Simulation summary

* Hf2Ge (I4/mcm, No. 140), ε_[100] = +4.5%, uniaxial: PET-OMat-S (machine-learned potential) energy relative to the unstrained cell 22.42 meV/atom, uniaxial stress, positive in tension 8.310 GPa
* ZrPtGe (P-6m2, No. 187): r2SCAN volume 17.3 Å³ per atom; vs expt.: ZrPtGe (Pnma): volume 16.91 Å³/atom (295 K, diffraction)
* AgBS2 (I-42d), (103) surface, ending in S over B, from the bulk band edges: r2SCAN surface ionization energy 6.18 eV
* ordered AlAs0.6Sb0.4 (Imm2, No. 44), constrained to the Ga5As3Sb2 lattice: r2SCAN mean distance to the nearest neighbour 2.490 Å, mean distance from the Al site to its 4 nearest neighbours 2.538 Å